Simulation summary

Crystal; Space group; Case; Method; Remark; Result; experimental value
Al4RhMg; Pmma, No. 51; -; DFT (r2SCAN); -; states at the Fermi level 0.24 per eV per atom; -
glassy Nb19.9La12.2O67.9; -; -; r2SCAN+rVV10; a learned potential made the glass; density 5.32 g/cm³; -
BiMo2O10; P21/m, No. 11; -; r2SCAN+rVV10; -; "mean Bader charge (Bi) 2.15 e; mean Bader charge (Mo) 2.77 e; mean Bader charge (O) -0.77 e"; -
Ag4Ca3Ba3; Amm2, No. 38; -; DFT (r2SCAN); -; "electrons per atom (filled shells, Ba 5p) 6.0; band centre from the Fermi level (filled shells, Ba 5p) -14.29 eV; electrons per atom (filled shells, Ag 4d) 9.9; band centre from the Fermi level (filled shells, Ag 4d) -4.99 eV"; -
Ni2Pt3Co3; Fmmm, No. 69; -; PET-OMat-S (machine-learned potential); -; elastic Debye temperature 377.1 K; -
Ga2Te3; Cc; -; Boltzmann equation in r2SCAN; -; "share of the lattice thermal conductivity that is tunnelling between modes at 300 K by the Boltzmann equation in r2SCAN 1.81 %; ratio of the best direction's lattice thermal conductivity to the worst's at 300 K by the Boltzmann equation in r2SCAN 1.43; lattice thermal conductivity in r2SCAN at 300 K in the worst direction 2.67 W/(m K); mean width of the phonons, as a share of their frequency, at 300 K by the Boltzmann equation in r2SCAN 1.10 %; mean lattice thermal conductivity at 300 K by the Boltzmann equation in r2SCAN 3.26 W/(m K)"; Ga2Te3 (defect zinc blende, F-43m): thermal conductivity 0.469 W/(m K) (lattice part)
Hf2La2O5S2; I4/mmm, No. 139; free holes; HSE06 with spin–orbit coupling; -; "highest power factor over relaxation time (300 K) 5.4 ×10¹⁰ W/(m K² s); highest power factor over relaxation time (600 K) 15 ×10¹⁰ W/(m K² s); highest power factor over relaxation time (900 K) 34 ×10¹⁰ W/(m K² s)"; -
brannerite-type zinc metavanadate; -; -; hybrid DFT (HSE06); -; computed band gap 3.63 eV; band gap 2.09 eV (powder, diffuse reflectance)
LaSr2Si6; P6/mmm, No. 191; -; DFT (r2SCAN); -; "permittivity at 633 nm (ε1) -11; permittivity at 633 nm (ε2) 6.5"; -
calcium thioaluminate (CaAl2S4); Fddd, No. 70; -; hybrid DFT (HSE06); -; computed least direct gap 4.73 eV; optical gap 4.83 eV (at 13 K, by optical absorption, on a single crystal)
In4ZnLa; P21/m, No. 11; -; DFT (r2SCAN); -; "mean Bader basin volume (La) 25.4 Å³; mean Bader basin volume (Zn) 18.4 Å³; mean Bader basin volume (In) 26.4 Å³"; -
Zn2SiTe4; I-42m, No. 121; -; r2SCAN+rVV10 shifted to the HSE06 gap; -; "computed onset above band gap 0.61 eV; onset of direct absorption at 10 per μm 2.65 eV; direct absorption at 589 nm 0.00 per μm; efficiency of an ideal solar cell 0.5 μm thick by direct absorption 8.9 %"; -